{"formula": "LaYNi4As4", "sg": "P4/mmm", "xc": "r2SCAN", "formation energy [eV per atom]": -0.9}
{"formula": "La2SeO5", "sg": "Aem2", "xc": "MACE-MPA-0+D3(BJ) (machine-learned potential)", "formation energy [eV per atom]": -2.8}
{"formula": "NaLaSe2", "sg": "R-3m", "xc": "r2SCAN+rVV10", "formation energy [eV per atom]": -2.0}
{"formula": "iron oxyfluoride (FeOF)", "sg": "Pmn2_1", "xc": "r2SCAN+U", "formation energy [eV per atom]": -2.1}
{"formula": "Sc3Mn2PtGe3", "sg": "Amm2", "xc": "r2SCAN", "formation energy [eV per atom]": -0.9}
{"formula": "Sc6As2PS3", "sg": "C2/m", "xc": "r2SCAN-L", "formation energy [eV per atom]": -1.8}
{"formula": "HfZnSi", "sg": "Pnma", "xc": "r2SCAN", "formation energy [eV per atom]": -0.5}
{"formula": "HgCd3STe3", "sg": "P3m1", "xc": "LDA", "formation energy [eV per atom]": -0.3}
{"formula": "TiCo", "sg": "Pm-3m", "xc": "RPA@PBEsol", "remark": "doubtful: it includes the strain energy of another functional's geometry", "formation energy [eV per atom]": -0.3, "experiment": "formation enthalpy = -82.6 kJ/mol (298 K, direct synthesis calorimetry)"}
{"formula": "ScNi4In", "sg": "F-43m", "xc": "r2SCAN", "formation energy [eV per atom]": -0.4}
{"formula": "Y2NiGe4", "sg": "Amm2", "xc": "r2SCAN", "formation energy [eV per atom]": -0.7}
{"formula": "Ga2S2Te", "sg": "Immm", "xc": "LDA", "remark": "doubtful: it includes the strain energy of another functional's geometry", "formation energy [eV per atom]": -0.4}
{"formula": "gallium metaphosphate (GaP3O9)", "sg": "Cc", "xc": "r2SCAN", "formation energy [eV per atom]": -2.3}
{"formula": "Mo2TiTe6", "sg": "C2/m", "xc": "r2SCAN+rVV10", "formation energy [eV per atom]": -0.4}
{"formula": "ScNiIn", "sg": "P-62m", "xc": "r2SCAN", "formation energy [eV per atom]": -0.5}
{"formula": "Ca2YNi9", "sg": "R-3m", "xc": "r2SCAN", "formation energy [eV per atom]": -0.2}
{"formula": "Zr6FeAl2", "sg": "P-62m", "xc": "r2SCAN", "formation energy [eV per atom]": -0.3}
{"formula": "Na8GeAs4", "sg": "Fd-3m", "xc": "r2SCAN", "formation energy [eV per atom]": -0.5}
{"formula": "ScPt2Si2", "sg": "C2/m", "xc": "HSE06", "formation energy [eV per atom]": -1.1}
{"formula": "IrGa", "sg": "P2_13", "xc": "r2SCAN", "formation energy [eV per atom]": -0.4, "experiment": "IrGa (Pm-3m): formation enthalpy = -86.6 kJ/mol (298 K, direct synthesis calorimetry)"}